black P: calculated and measured properties

Heat capacity at 300 K. Calculations give 20.8 J/(K mol P) with r2SCAN+rVV10. In the lab it is 21.2 J/(mol K) (heat capacity, black, 298 K), 21.7 J/(mol K) (heat capacity, black, 298 K), 22 J/(mol K) (heat capacity, black, 298 K) and 21.55 J/(mol K) (heat capacity, 298 K, calorimetry).

Debye temperature. Calculations give 359 K with r2SCAN+rVV10. Experiment gives 306 K (single crystal, calorimetric, relaxation calorimetry) and 400 K (black).

Bulk modulus. Calculations give 27.59 GPa with vdW-DF2, 33.69 GPa with rVV10, 34.8 GPa with r2SCAN+rVV10, 39.3 GPa with DFT (LDA) and 35.05 GPa with r2SCAN+D3(BJ). In the lab it is 30.4 GPa (black, 298 K, isothermal), 29.8 GPa (A17 orthorhombic, 300 K, high-pressure powder XRD in diamond anvil cell) and 30 GPa (black).